Calculated properties

When CsTiO2 in Fd-3m (double counting: fixed, kelvin: 600) is calculated with PBEsol+DMFT at 600 K with a fixed double counting, the minimum of the magnetic-ion character at the VBM and at the CBM (DMFT, 0 if gapless or if the gap is set by a wide band) is 0.0 %.

When La2S3 in Pnma is calculated with DFT-r2SCAN, the mass density is 4.91 g/cm³, the decomposition energy ΔE_d (compound minus competing phases) is -63 meV per atom and the cohesive energy is 5.86 eV atom⁻¹. As measured, it has a density of 5 g/cm³ (orthorhombic). As measured, La2S3 (phase not stated) has a cohesive energy of 6.04 eV per atom (heats of formation).

We ran DFT-r2SCAN on B2 CdSc in #221 and found that its mass density is 5.98 g/cm³, its decomposition energy ΔE_d (compound minus competing phases) is -66 meV per atom, its cohesive energy is 2.87 eV atom⁻¹ and its DOS at E_F is 0.81 per eV per atom.

We ran DFT-HSE06 on discandium trisulfide in #12 (remark: without LO-TO splitting) and found that its highest phonon wavenumber at q = 0 (without LO–TO splitting) is 364 cm^-1.

We ran DFT-r2SCAN on LuY3ZrIn3 in P-6c2 and found that its atomic volume is 27.4 Å^3/atom.

We ran DFT-PBEsol on magnesite (magnesium carbonate) in #167 (-0.8% isotropic strain within the (10-10) plane) and found that its atomic volume is 9.2 Å^3/atom. In experiments on unstrained MgCO3 (R-3c), the volume is 9.32 Å³/atom (diffraction).

When CoFe in #129 is calculated with DFT-r2SCAN, the mass density is 8.35 g/cm³, the decomposition energy ΔE_d (compound minus competing phases) is 30 meV per atom, the cohesive energy is 4.88 eV atom⁻¹ and the DOS at E_F is 0.35 per eV per atom. In the lab, CoFe (wairauite, Pm-3m) shows a density of 8.2 g/cm³.

When β′-AgMg is calculated with DFT-PBEsol, the density of electronic states g(E) within roughly 0.2 eV on either side of the Fermi level is 0.280 states/eV per atom, the average electron speed at the Fermi level is 12.71 10⁵ m/s, the orientationally averaged unscreened plasma frequency is 8.507 eV and the ⟨ρλ⟩ (orientational average) is 9.126 10⁻¹⁶ Ω m².